First-principles data

When ordered scheelite-type bismuth iron molybdate is calculated with RPBE (remark: in its own antiferromagnetic order), the magnetic moment per atom is 0.00 μB per atom.
We ran r2SCAN on FeCuAl (space group P4/nmm) and found that its magnetic moment per atom is 0.77 μB per atom.
We ran r2SCAN on Ba6In2Sn (space group Immm) and found that its magnetic moment per atom is 0.05 μB per atom.
When Pd14InTe (space group P4/mmm) is calculated with r2SCAN, the magnetic moment per atom is 0.00 μB per atom.
When NiSnSb2S6 (space group P-1) is calculated with r2SCAN+rVV10, the magnetic moment per atom is 0.00 μB per atom.
We ran r2SCAN+U on Sr2CoOsO6 (space group P-1) and found that its magnetic moment per atom is 0.00 μB per atom.
We ran r2SCAN on Li3Mg6HfTaO12 (space group F222) and found that its magnetic moment per atom is 0.00 μB per atom.
When RbNbO3 (rubidium niobate) (space group Cmcm) is calculated with r2SCANh, the magnetic moment per atom is 0.00 μB per atom.
When CuCdGaS3 (space group C2221) is calculated with HSE06+D3, the magnetic moment per atom is 0.00 μB per atom.
When CeVO4 (cerium vanadate) (space group I41/amd) is calculated with revPBE, the magnetic moment per atom is 0.17 μB per atom.
When Fe2Si2O7 (space group Aea2) is calculated with r2SCAN+U, the magnetic moment per atom is 0.00 μB per atom.
We ran r2SCAN+U on NaLi3CrSbO6 (space group C2) and found that its magnetic moment per atom is 0.00 μB per atom.
In the lab, unstrained Fe0.25Ni0.75 (Pm-3m) shows a saturation moment per atom of 1.22 μB (single crystal, 300 K, atomically ordered, volume magnetization). We ran LDA on Ni3Fe (space group Pmmn) (-3% (001) biaxial strain) and found that its magnetic moment per atom is 1.13 μB per atom.
We ran r2SCAN+rVV10 on RbLiSbCl6 (space group P312) and found that its magnetic moment per atom is 0.00 μB per atom.
When FeIr3 (space group P4/mmm) (+0.75% (001) biaxial strain) is calculated with PBEsol+SOC, the magnetic moment per atom is 0.00 μB per atom.
When Ba4CaSi2Sb (space group I4/mcm) is calculated with r2SCAN (remark: the magnetic order is undecided), the magnetic moment per atom is 0.11 μB per atom.
We ran optB86b-vdW on Na2IrO3 (sodium iridate) (space group C2/m) and found that its magnetic moment per atom is 0.17 μB per atom.
When Fe6InSb (space group P4/mmm) is calculated with SCAN+rVV10, the magnetic moment per atom is 2.00 μB per atom.
When W3Fe (space group Cmmm) is calculated with r2SCAN, the magnetic moment per atom is 0.00 μB per atom.
When SrZrGe2O7 (space group P21/c) is calculated with HSE06, the magnetic moment per atom is 0.00 μB per atom.
When PtSiS (space group Pca21) is calculated with r2SCAN, the magnetic moment per atom is 0.00 μB per atom.
When LuFe2O4 (R-3m) is measured, the net moment is 0.414 μB/atom (a saturated moment, from the magnetisation). When LuFe2O4 (space group R-3m) is calculated with HSE06 (remark: in its own antiferromagnetic order), the magnetic moment per atom is 0.00 μB per atom.
We ran r2SCAN on Fe2P-type Pt2Ge and found that its magnetic moment per atom is 0.00 μB per atom.
We ran r2SCAN+rVV10 on NaLi2Sb (space group Fm-3m) and found that its magnetic moment per atom is 0.00 μB per atom.